First-principles data

crystal, symmetry, system, method, remark, result, measured
NaC2O2, "P21/c, monoclinic", -, HSE06, -, theoretical minimum direct band gap 4.06 eV, -
MgZr2Ni2, "P4/mbm, tetragonal", -, r2SCAN, -, theoretical energy gap 0.0 eV, -
Ag2PbO2, "C2/c, monoclinic", -, HSE06, -, theoretical energy gap 2.1 eV, -
InGa2N3, "Cmc21, orthorhombic", -, PBE, -, V/N 13 Å3/atom, -
antifluorite Li2S, Fm-3m, -, PBEsol, -, lowest optical phonon frequency at Γ (imaginary shown as negative) 338.0 cm⁻¹; orientation-averaged phonon thermal conductivity at room temperature 13.43 W m⁻¹ K⁻¹; average lattice thermal conductivity of the isotopically pure crystal at room temperature 14.00 W m⁻¹ K⁻¹, -
zinc-blende CdS, -, -, PW91, -, theoretical minimum direct band gap 1.139 eV, "band gap 2.42 eV (sphalerite, 298 K)"
double perovskite Ba2YOsO6, -, -, PBE, -, calculated density 7.23 g/cm³; energy relative to the most stable decomposition products -49 meV per atom; atomisation energy per atom 6.00 eV/atom, -
In3AlO6, R3, +3% shear strain between [11-20] and [0001], PBE, -, electron effective mass 0.19 mₑ, -
NaLaO2, "R-3m, rhombohedral", -, "a learned potential, harmonic, on a structure that the potential relaxed and DFT didn't", -, "frequency of the softest zone-centre optic mode with a machine-learning interatomic potential (negative when imaginary) 104 cm⁻¹; maximum phonon frequency at Γ from a machine-learned interatomic potential (no NAC) 435 cm⁻¹; lowest vibrational wavenumber among modes that double the unit cell (machine-learned force field, negative when imaginary) 36 cm⁻¹; MLIP minimum phonon frequency ω_min (negative if imaginary, otherwise 0) 0 cm⁻¹; highest phonon wavenumber calculated with a machine-learning force field 538 cm⁻¹; ⟨ωph⟩ (ML potential) 236 cm⁻¹", -
CaZrNI3, "P21/c, monoclinic", -, r2SCAN+rVV10, -, closest approach in energy of the next band to the lowest conduction band in the vicinity of the CBM 1.42 eV; smallest energy separation to the next band among states near the valence band maximum 0.04 eV; energy separation between the CBM and the opposite-spin conduction band edge 0.00 eV; energy separation between the VBM and the opposite-spin valence band edge 0.00 eV; average in-plane electron effective mass 0.31 mₑ, -
NaLi2PdH3, P4/mmm, -, PBEsol, -, magnetization M 0.0 Bohr magnetons per atom, -
K2Sn3S6, "C2/m, monoclinic", -, r2SCAN+rVV10, -, V/N 26 Å3/atom, -
Gd3B2N3, "Cmmm, orthorhombic", -, r2SCAN, -, shear elastic modulus 117.8 GPa; tensile modulus 286 GPa, -
LiBeP, "R-3m, rhombohedral", -, r2SCAN+rVV10, -, V/N 13 Å3/atom, LiBeP (P4/nmm): volume 13.15 Å³/atom (diffraction)
ThCr2Si2-type BaRh2As2, -, -, AM05+SOC, -, mean density of states in a window of roughly ±0.2 eV centred on EF 0.702 states/eV per atom, -
trigonal Mg3As2, -, -, r2SCAN, -, theoretical minimum direct band gap 1.66 eV, "Mg3As2 (cubic, Ia-3): band gap 2.6 eV"
HgZnSe2, "P-4m2, tetragonal", -, r2SCAN+rVV10, -, V/N 26 Å3/atom, -
La3NbS6, "R-3c, rhombohedral", spin-restricted, r2SCAN+rVV10, -, calculated density 5.22 g/cm³; atomisation energy per atom 5.87 eV/atom; total density of states (TDOS) at EF 0.526 per eV per atom, -
RbAu2SbP2, "C2/c, monoclinic", -, r2SCAN+rVV10, -, magnetization M 0.0 Bohr magnetons per atom, -
Cs9Cr2P4H5, I4/mmm, -, r2SCAN+rVV10, -, calculated density 3.61 g/cm³; energy relative to the most stable decomposition products 61 meV per atom; atomisation energy per atom 2.38 eV/atom, -
SrNiCuSi, R3m, -, r2SCAN, -, E_f -0.4 eV/atom, -
Ba2HfNbN4, "P4mm, tetragonal", -, r2SCAN, -, V/N 17 Å3/atom, -
NaSbF6, "Fm-3m, cubic", +3% axial strain in the [111] direction, PBEsol, -, electron effective mass 0.88 mₑ, -
BaMoO3, "P21/m, monoclinic", -, r2SCAN+U, -, calculated density 6.62 g/cm³; energy relative to the most stable decomposition products 37 meV per atom, "BaMoO3 (cubic perovskite, Pm-3m): density 7.08 g/cm³ (theoretical density)"
Cs3MnFe2O6, I-42d, -, r2SCAN+U, -, maximum atomic magnetic moment μ_max 3.69 μB; volume magnetization μ0M 0.00 T; energy of the lowest non-ferromagnetic order relative to the ferromagnetic state -207 meV per magnetic atom, -
LiAu3Al4Ge, Imm2, -, PBEsol, -, magnetization M 0.0 Bohr magnetons per atom, -
YGaN2, "P3m1, trigonal", -, PBEsol, without LO-TO splitting, highest-frequency Γ mode without LO–TO splitting 629 cm⁻¹, -
GaRuO4, "P2/c, monoclinic", -, r2SCAN, -, calculated density 6.39 g/cm³; energy relative to the most stable decomposition products 20 meV per atom; atomisation energy per atom 4.87 eV/atom, -
WMoO6, "Pm, monoclinic", "2D sheet, 2-layer", rev-vdW-DF2, -, cleaving energy 0.3 J/m², -
rock-salt NaH, -, -, HSE06@PBE, -, theoretical energy gap 4.9 eV, -
WSSe, "P-3m1, trigonal", "2D sheet, 3-layer", LDA (VWN), doubtful: it includes the strain energy of another functional's geometry, cleaving energy 0.2 J/m², -
WSBr4, "I4, tetragonal", -, HSE06 with spin-orbit coupling, -, HSE06+SOC band gap indirectness (E_dir − Eg) 0.08 eV; valence-band-edge valley splitting calculated with HSE06 63 meV, -